Calculated properties

With HSE06@PBE, we obtain for high quartz (silica) (+3% biaxial strain in the (0001) plane, other dimensions held) a computed min. direct gap of 7.431 eV. In the lab, unstrained SiO2 (P42/mnm) shows an optical gap of 8.75 eV (single crystal, 290 K, optical absorption threshold).

Calculations on a 2D sheet of Mo3S5Se in Cm, No. 8 (1 layer) with HSE06@PBE yield a computed min. direct gap of 2.320 eV.

With GW (G0W0 from PBE), we obtain for ordered In0.5Al0.5Sb in P3m1, No. 156 (+2% uniaxial strain along [11-20], other dimensions held) a computed min. direct gap of 0.771 eV.

With HSE06, we obtain for lead metastannate in Amm2, No. 38 (+1.5% biaxial strain in the (010) plane) a computed min. direct gap of 3.111 eV. As measured, unstrained PbSnO3 (Fd-3m) has a band gap of 2.8 eV (powder, UV-vis diffuse reflectance).

Calculations on NaNCO in R3m (at 8 GPa) with GLLB-SC yield a computed min. direct gap of 8.226 eV.

Calculations on MoSi2-type OsAl2 (-0.5% biaxial strain in the (110) plane) with mBJ yield a computed min. direct gap of 1.313 eV.

Calculations on Na2PtH4 in I4/mmm, No. 139 (+2% biaxial strain in the (001) plane, other dimensions held) with PBEsol yield a computed min. direct gap of 2.146 eV.

With HSE06, we obtain for In2Ga2SeTe3 in Fmm2, No. 42 (-3% biaxial strain in the (100) plane) a computed min. direct gap of 0.742 eV.